Calculated properties

| crystal | space group | case | functional | remark | result | measured |
|---|---|---|---|---|---|---|
| In3 La2 Rh1 | Pmm2, #25 | - | r²SCAN | - | field gradient Vzz (Rh) 14.0 ×10²¹ V/m²; field gradient's asymmetry (Rh) 0.31 | - |
| ScIr2Si2 | P4/nmm | - | r²SCAN | - | elastic constant (C11) 273 GPa; elastic constant (C12) 161 GPa; elastic constant (C13) 166 GPa; elastic constant (C33) 292 GPa; elastic constant (C44) 48.7 GPa; elastic constant (C66) 76.7 GPa | - |
| Mn1 Ni9 Sc2 | P4/mmm, #123 | - | r²SCAN | - | wavelength (dip in reflectance) 420 nm; reflectance (dip in reflectance) 56 % | - |
| Cs1 H6 Pb1 Rh1 | P3m1, #156 | - | r²SCAN | - | volume 16 Å³ per atom | - |
| Ag₂ZnSiS₄(010) with an AgScO₂(011̄2) overlayer | - | - | r²SCAN+rVV10 with HSE06 band edges | - | valence offset (film less substrate) -0.48 eV; conduction offset (film less substrate) 0.06 eV | - |
| La2W2O9 | P-1 | at 300 K | r²SCAN | - | frequency below which heat is carried (50%) 51 cm-1; frequency below which heat is carried (90%) 290 cm-1 | - |
| nickel hexathiohypodiphosphate (NiPS₃) | C2/m, #12 | +3% axial strain along [100] at fixed cross-section | rev-vdW-DF2 | - | hole mass (harmonic mean over directions) 0.780 m_e; largest spin moment on one atom 1.057 μB; energy relative to the unstrained cell 6.681 meV/atom; uniaxial stress, positive in tension 3.998 GPa | unstrained NiPS3 (monoclinic layered honeycomb, C2/m): ordered moment 1.05 μB (for Ni, quoted from earlier experiment) |
| Na6GaP3 | P-1 | - | r²SCAN | - | energy above hull 0.0 meV/atom; cohesive energy 2.49 eV/atom; density 2.21 g/cm³ | - |
| orthorhombic copper metagermanate | Pmma, #51 | substitutional platinum impurity at the germanium site (Pt_Ge), 1 in every 8 substituted | PET-OMat-S+D3(BJ) (machine-learned potential) | not the ground state | substitution energy 6.0 eV | - |
| N2 O11 Zr7 | P1, #1 | - | r²SCAN+rVV10 | - | bulk modulus 213 GPa | - |
| Ba1 O6 Pd1 Te1 | P312, #149 | - | r²SCAN | - | shear modulus 41.2 GPa; Young's modulus 109 GPa; Poisson ratio 0.32; density 5.63 g/cm³; hydrostatic bulk modulus 95.6 GPa; universal anisotropy index 0.82 | - |
| C1 Si3 | P4̄m2, #115 | migration of the silicon vacancy, path: the easiest that leads in all three directions | r²SCAN on a learned potential's paths | - | migration barrier in all three directions 3.04 eV | - |
| platinum (Pt) | Fm3̄m, #225 | NSP calculation | r²SCAN+rVV10 | - | energy of formation 0.0 eV per atom | - |
| Al3 Ga2 Mg2 | C2/m, #12 | - | r²SCAN | - | electrons per atom (filled shells, Ga 4s) 1.2; band centre from the Fermi level (filled shells, Ga 4s) -6.70 eV; electrons per atom (filled shells, Ga 4p) 2.8; band centre from the Fermi level (filled shells, Ga 4p) -3.36 eV; electrons per atom (filled shells, Al 3p) 2.3; band centre from the Fermi level (filled shells, Al 3p) -3.94 eV | - |
| VAu2Zn | P4/mmm | - | r²SCAN | - | volume 16 Å³ per atom | - |
| KNaY2F8 | Pmmm | - | HSE | - | calculated band gap 8.9 eV | - |